{"formula": "La5AsTe4", "sg": "I4/mmm", "xc": "PBEsol with spin–orbit coupling", "plasma energy ħω_p [eV]": 4.1, "⟨v_F²⟩^(1/2) [×10⁶ m/s]": 0.59, "logarithmic moment ωln of the Eliashberg function [meV]": 10, "Allen–Dynes root-mean-square phonon frequency ω2 [meV]": 12, "electron-phonon coupling constant λ times mean square phonon energy [meV²]": 47, "phonon energy ħω where cumulative λ(ω) reaches λ/2 [meV]": 11}
{"formula": "SrNbO3", "sg": "Pnma", "xc": "r²SCAN", "plasma energy ħω_p [eV]": 4.7, "⟨v_F²⟩^(1/2) [×10⁶ m/s]": 0.66, "spin-summed Fermi-level DOS [per eV per atom]": 0.25, "EPC constant λ": 0.23, "λtr": 0.27, "phonon energy ħω where cumulative λtr(ω) reaches λtr/2 [meV]": 43}
{"formula": "MoCoP2", "sg": "P6_3/mmc", "xc": "r²SCAN", "ωp (E ∥ a) [eV]": 4.2, "ħω_p,c [eV]": 4.8}
{"formula": "La3As2Te", "sg": "P-3m1", "xc": "PBEsol with spin–orbit coupling", "ωp (E ∥ a) [eV]": 3.4, "ħω_p,c [eV]": 2.1}
{"formula": "Sr2Ca2In2N", "sg": "I4_1/amd", "xc": "r²SCAN", "plasma energy ħω_p [eV]": 2.3, "⟨v_F²⟩^(1/2) [×10⁶ m/s]": 0.45, "logarithmic moment ωln of the Eliashberg function [meV]": 10, "Allen–Dynes root-mean-square phonon frequency ω2 [meV]": 14, "electron-phonon coupling constant λ times mean square phonon energy [meV²]": 51, "phonon energy ħω where cumulative λ(ω) reaches λ/2 [meV]": 9.4}
{"formula": "MnRhAs", "sg": "P-62m", "xc": "GGA-PBEsol", "plasma energy ħω_p per spin [eV]": 1.5, "density of states at the Fermi level per spin [per eV per atom]": 0.33, "electron–phonon coupling constant λ for each spin channel": 0.68, "transport e-ph coupling strength for each spin direction": 0.65}
{"formula": "Sc3Cu4Ge4", "sg": "Immm", "xc": "r²SCAN", "plasma energy ħω_p [eV]": 3.1, "⟨v_F²⟩^(1/2) [×10⁶ m/s]": 0.56, "spin-summed Fermi-level DOS [per eV per atom]": 0.19, "EPC constant λ": 0.17, "λtr": 0.18, "phonon energy ħω where cumulative λtr(ω) reaches λtr/2 [meV]": 20}
{"formula": "G-phase Zr6Ni16Si7", "xc": "r²SCAN", "plasma energy ħω_p [eV]": 1.9, "⟨v_F²⟩^(1/2) [×10⁶ m/s]": 0.18, "logarithmic moment ωln of the Eliashberg function [meV]": 24, "Allen–Dynes root-mean-square phonon frequency ω2 [meV]": 27, "electron-phonon coupling constant λ times mean square phonon energy [meV²]": 170, "phonon energy ħω where cumulative λ(ω) reaches λ/2 [meV]": 24}
{"formula": "NaEuS2", "sg": "R-3m", "xc": "GGA-PBEsol", "spin-resolved plasma frequency (majority channel) [eV]": 1.9, "majority-spin electronic density of states N_↑(EF) [per eV per atom]": 1.19, "λ (majority spin)": 0.19, "majority-spin transport electron-phonon coupling constant": 0.21}
{"formula": "BiIn3Te2", "sg": "I4/mmm", "xc": "PBEsol with spin–orbit coupling", "plasma energy ħω_p [eV]": 5.5, "⟨v_F²⟩^(1/2) [×10⁶ m/s]": 0.96, "spin-summed Fermi-level DOS [per eV per atom]": 0.37, "EPC constant λ": 0.60, "λtr": 0.63, "phonon energy ħω where cumulative λtr(ω) reaches λtr/2 [meV]": 8.7}
{"formula": "RhAs", "sg": "Pnma", "xc": "r²SCAN", "ωp (E ∥ a) [eV]": 2.5, "ħω_p,b [eV]": 3.3, "ħω_p,c [eV]": 3.6}
{"formula": "NiPdGe", "sg": "P4/nmm", "xc": "r²SCAN", "plasma energy ħω_p [eV]": 3.4, "⟨v_F²⟩^(1/2) [×10⁶ m/s]": 0.62, "spin-summed Fermi-level DOS [per eV per atom]": 0.16, "EPC constant λ": 0.12, "λtr": 0.13, "phonon energy ħω where cumulative λtr(ω) reaches λtr/2 [meV]": 12}
{"formula": "BaRhPdSn2", "sg": "P4/nmm", "xc": "r²SCAN", "plasma energy ħω_p [eV]": 4.0, "⟨v_F²⟩^(1/2) [×10⁶ m/s]": 0.58, "spin-summed Fermi-level DOS [per eV per atom]": 0.43, "EPC constant λ": 0.35, "λtr": 0.34, "phonon energy ħω where cumulative λtr(ω) reaches λtr/2 [meV]": 9.4}
{"formula": "MgRu6P4", "sg": "P-6m2", "xc": "r²SCAN", "plasma energy ħω_p [eV]": 3.4, "⟨v_F²⟩^(1/2) [×10⁶ m/s]": 0.39, "spin-summed Fermi-level DOS [per eV per atom]": 0.38, "EPC constant λ": 0.41, "λtr": 0.44, "phonon energy ħω where cumulative λtr(ω) reaches λtr/2 [meV]": 17}
{"formula": "La3Mg2Ag3In", "sg": "Amm2", "xc": "r²SCAN", "plasma energy ħω_p [eV]": 3.0, "⟨v_F²⟩^(1/2) [×10⁶ m/s]": 0.31, "spin-summed Fermi-level DOS [per eV per atom]": 0.95, "EPC constant λ": 0.65, "λtr": 0.67, "phonon energy ħω where cumulative λtr(ω) reaches λtr/2 [meV]": 8.1}
{"formula": "NdRhSi3", "sg": "I4mm", "xc": "r²SCAN", "plasma energy ħω_p [eV]": 4.4, "⟨v_F²⟩^(1/2) [×10⁶ m/s]": 0.63, "spin-summed Fermi-level DOS [per eV per atom]": 0.32, "EPC constant λ": 0.51, "λtr": 0.50, "phonon energy ħω where cumulative λtr(ω) reaches λtr/2 [meV]": 17}
{"formula": "Zr6RuSb2", "sg": "P-62m", "xc": "r²SCAN", "ωp (E ∥ a) [eV]": 2.0, "ħω_p,c [eV]": 4.3}
{"formula": "LaZnSn", "sg": "P6_3/mmc", "xc": "r²SCAN", "plasma energy ħω_p [eV]": 1.5, "⟨v_F²⟩^(1/2) [×10⁶ m/s]": 0.40, "logarithmic moment ωln of the Eliashberg function [meV]": 12, "Allen–Dynes root-mean-square phonon frequency ω2 [meV]": 14, "electron-phonon coupling constant λ times mean square phonon energy [meV²]": 21, "phonon energy ħω where cumulative λ(ω) reaches λ/2 [meV]": 13}
{"formula": "Sc4AgGa3", "sg": "P4/mmm", "xc": "r²SCAN", "plasma energy ħω_p [eV]": 2.9, "⟨v_F²⟩^(1/2) [×10⁶ m/s]": 0.32, "logarithmic moment ωln of the Eliashberg function [meV]": 10, "Allen–Dynes root-mean-square phonon frequency ω2 [meV]": 17, "electron-phonon coupling constant λ times mean square phonon energy [meV²]": 85, "phonon energy ħω where cumulative λ(ω) reaches λ/2 [meV]": 10}
{"formula": "LuV6Sn6", "sg": "P6/mmm", "xc": "PBEsol with spin–orbit coupling", "plasma energy ħω_p [eV]": 1.8, "⟨v_F²⟩^(1/2) [×10⁶ m/s]": 0.29, "logarithmic moment ωln of the Eliashberg function [meV]": 10, "Allen–Dynes root-mean-square phonon frequency ω2 [meV]": 18, "electron-phonon coupling constant λ times mean square phonon energy [meV²]": 76, "phonon energy ħω where cumulative λ(ω) reaches λ/2 [meV]": 11}
{"formula": "YPd2Si2", "sg": "I4/mmm", "xc": "r²SCAN", "ωp (E ∥ a) [eV]": 4.7, "ħω_p,c [eV]": 6.9}
{"formula": "Ni2SbTe2", "sg": "P6_3/mmc", "xc": "PBEsol with spin–orbit coupling", "plasma energy ħω_p [eV]": 3.9, "⟨v_F²⟩^(1/2) [×10⁶ m/s]": 0.51, "spin-summed Fermi-level DOS [per eV per atom]": 0.44, "EPC constant λ": 0.27, "λtr": 0.27, "phonon energy ħω where cumulative λtr(ω) reaches λtr/2 [meV]": 13}
{"formula": "NiPt3", "sg": "P4/mmm", "xc": "GGA-PBEsol", "spin-resolved plasma frequency (majority channel) [eV]": 5.2, "majority-spin electronic density of states N_↑(EF) [per eV per atom]": 0.72, "λ (majority spin)": 0.30, "majority-spin transport electron-phonon coupling constant": 0.34, "spin-resolved plasma frequency (minority channel) [eV]": 5.2}
{"formula": "ordered SrSnAs0.5P0.5", "sg": "P4mm", "xc": "PBEsol with spin–orbit coupling", "ωp (E ∥ a) [eV]": 4.7, "ħω_p,c [eV]": 2.1}
{"formula": "Ta4NbW", "sg": "P4/mmm", "xc": "PBEsol with spin–orbit coupling", "ωp (E ∥ a) [eV]": 7.7, "ħω_p,c [eV]": 5.6}
{"formula": "Mn3NiN antiperovskite", "xc": "GGA-PBEsol", "plasma energy ħω_p per spin [eV]": 1.5, "density of states at the Fermi level per spin [per eV per atom]": 0.68, "electron–phonon coupling constant λ for each spin channel": 0.76, "transport e-ph coupling strength for each spin direction": 0.91}
{"formula": "EuGe3", "sg": "P6_3/mmc", "xc": "GGA-PBEsol", "plasma energy ħω_p per spin [eV]": 3.4, "density of states at the Fermi level per spin [per eV per atom]": 0.28, "electron–phonon coupling constant λ for each spin channel": 0.56, "transport e-ph coupling strength for each spin direction": 0.74}
{"formula": "CaPd2Ge2", "sg": "I4/mmm", "lab value": "electron–phonon coupling constant 0.51 (by McMillan's formula, inverted McMillan formula from Tc and the Debye temperature)", "xc": "r²SCAN", "plasma energy ħω_p [eV]": 5.5, "⟨v_F²⟩^(1/2) [×10⁶ m/s]": 0.66, "spin-summed Fermi-level DOS [per eV per atom]": 0.50, "EPC constant λ": 0.60, "λtr": 0.64, "phonon energy ħω where cumulative λtr(ω) reaches λtr/2 [meV]": 9.1}
{"formula": "CrB-type ThRu", "xc": "PBEsol with spin–orbit coupling", "ωp (E ∥ a) [eV]": 4.2, "ħω_p,b [eV]": 2.3, "ħω_p,c [eV]": 4.2}
{"formula": "Zr2SnC MAX phase", "sg": "P63/mmc", "xc": "PBEsol with spin–orbit coupling", "plasma energy ħω_p [eV]": 4.7, "⟨v_F²⟩^(1/2) [×10⁶ m/s]": 0.55, "spin-summed Fermi-level DOS [per eV per atom]": 0.47, "EPC constant λ": 0.45, "λtr": 0.42, "phonon energy ħω where cumulative λtr(ω) reaches λtr/2 [meV]": 21}
{"formula": "Ti6Sn2As", "sg": "P-62m", "xc": "r²SCAN", "plasma energy ħω_p [eV]": 2.1, "⟨v_F²⟩^(1/2) [×10⁶ m/s]": 0.27, "logarithmic moment ωln of the Eliashberg function [meV]": 19, "Allen–Dynes root-mean-square phonon frequency ω2 [meV]": 24, "electron-phonon coupling constant λ times mean square phonon energy [meV²]": 110, "phonon energy ħω where cumulative λ(ω) reaches λ/2 [meV]": 24}
{"formula": "full-Heusler MgPd2Sb", "xc": "r²SCAN", "plasma energy ħω_p [eV]": 5.8, "⟨v_F²⟩^(1/2) [×10⁶ m/s]": 0.86, "logarithmic moment ωln of the Eliashberg function [meV]": 6.4, "Allen–Dynes root-mean-square phonon frequency ω2 [meV]": 9.2, "electron-phonon coupling constant λ times mean square phonon energy [meV²]": 68, "phonon energy ħω where cumulative λ(ω) reaches λ/2 [meV]": 5.9}